Simulation summary

Formula; Symmetry; System; Method; Remark; Result; experiment
NbRu₃Ni₂Al₄; Amm2; -; DFT-r2SCAN; -; "lattice constant a 3.078 Å; lattice constant b 4.181 Å; lattice constant c 20.66 Å; density 7.763 g/cm³; mean distance to the nearest neighbour 2.542 Å; shortest distance between two atoms 2.497 Å"; -
YSc₄Ir₅; P4/mmm; Ta_{Sc} (8-fold site), 1 out of 16; DFT-r2SCAN; -; "lattice constant a 3.169 Å; lattice constant c 17.13 Å; mean distance from the doped site to its 8 nearest neighbours 2.725 Å; change in volume per atom 0.096 %"; -
ScIrCoGe; F-43m; at 15 GPa; DFT-r2SCAN; -; "lattice constant a 5.989 Å; density 11.40 g/cm³; mean distance to the nearest neighbour 2.593 Å"; -
YTe3; Cmcm; -; RPBE; it relaxed far from the starting structure; "lattice constant a 4.416 Å; lattice constant b 30.499 Å; lattice constant c 4.341 Å"; -
Bi₃(TeO₆)(BO₃); P6₃; -; PBE0; -; "lattice constant a 8.819 Å; lattice constant c 5.902 Å"; a = 8.751, c = 5.898 Å (293 K, diffraction)
Ca₂Pd₂TeSeO₁₂; C2; -; DFT-HSE06; -; "lattice constant a 11.32 Å; lattice constant b 8.758 Å; lattice constant c 5.046 Å; density 5.126 g/cm³; mean distance to the nearest neighbour 1.923 Å; β of the conventional cell 116.4 °"; -
Tl₃CuNb₂Se₁₂; P2₁/c; -; DFT-r2SCAN; -; "lattice constant a 9.738 Å; lattice constant b 13.574 Å; lattice constant c 17.126 Å; cell angle β 118.13 degrees"; -
Pt₅PbSi; P4/mmm; Bi_{Si}, 1 out of 4; DFT-r2SCAN; -; "lattice constant a 4.046 Å; lattice constant c 7.310 Å; mean distance from the doped site to its 8 nearest neighbours 2.670 Å; change in volume per atom 3.895 %"; -
CoPd₇; C2/m; Fe_{Co}, 1 out of 4; DFT-r2SCAN; -; "lattice constant a 5.496 Å; lattice constant b 5.493 Å; lattice constant c 8.219 Å; mean distance from the doped site to its 12 nearest neighbours 2.714 Å; change in volume per atom 0.074 %"; -
In₈P₃Sb₅; P4mm; -; DFT-r2SCAN; -; "lattice constant a 5.748 Å; lattice constant c 12.87 Å"; -
MgCdZn₂Te₄; I4̄m2; -; DFT-r2SCAN; -; "lattice constant a 5.911 Å; lattice constant c 11.70 Å; density 6.319 g/cm³; mean distance to the nearest neighbour 2.850 Å"; -
Fe₂CoNiB₄; Amm2; -; DFT-PBEsol; -; "lattice constant a 6.013 Å; lattice constant b 2.830 Å; lattice constant c 7.228 Å; density 7.361 g/cm³; mean distance to the nearest neighbour 1.953 Å; shortest distance from B to its first shell of neighbours 1.823 Å"; -
Mg₆La₂Si₃; P31m; -; DFT-r2SCAN; -; "lattice constant a 8.213 Å; lattice constant c 4.354 Å"; -
Ti₃FeN; Cmcm; -; DFT-r2SCAN; -; "lattice constant a 2.988 Å; lattice constant b 10.39 Å; lattice constant c 8.076 Å; density 5.654 g/cm³; mean distance to the nearest neighbour 2.163 Å; shortest distance between two atoms 2.093 Å"; -
InVO4; Cmcm; at 10 GPa; DFT-HSE06; doubtful: two programs disagree under PBEsol; "lattice constant a 5.700 Å; lattice constant b 7.970 Å"; InVO4 (Cmcm): a = 5.758, b = 8.53, c = 6.587 Å (powder X-ray diffraction, on the paper's own axes)
molybdenum monocarbide; Cmcm; under 12 GPa; DFT-r2SCAN; -; "lattice constant a 2.994 Å; lattice constant b 9.477 Å; lattice constant c 2.966 Å; density 8.521 g/cm³; mean distance to the nearest neighbour 2.112 Å; shortest distance from Mo to its first shell of neighbours 2.112 Å"; MoC (hexagonal) at ambient pressure: density = 9150 kg/m³